Calculated properties

[PBE] B1 NaH, at 3 GPa: volume = 12.7 Å³/atom [experiment: NaH (Fm-3m) at ambient pressure: volume 14.53 Å³/atom (diffraction)]
[r2SCAN+rVV10] triclinic PbCsCl3 (space group P-1): volume = 33.9 Å³/atom [experiment: PbCsCl3 (Pm-3m): volume 35.22 Å³/atom (diffraction)]
[PBE] tetragonal Al4CaCsGe4 (space group P4/mmm): volume = 24.3 Å³/atom
[LDA] Al2PAs (space group P-4m2): volume = 21.1 Å³/atom
[HSE06] trigonal Cu3KS2 (space group P-3m1): volume = 25.0 Å³/atom [experiment: Cu3KS2 (C2/m): volume 18.23 Å³/atom (diffraction)]
[PBE] LiMg2In (space group Fm-3m): volume = 21.1 Å³/atom
[r2SCAN+rVV10] Bi4MgTe7 (space group P-3m1): volume = 33.6 Å³/atom
[PBE] tetragonal Ag3Yb (space group I4/mmm): volume = 20.8 Å³/atom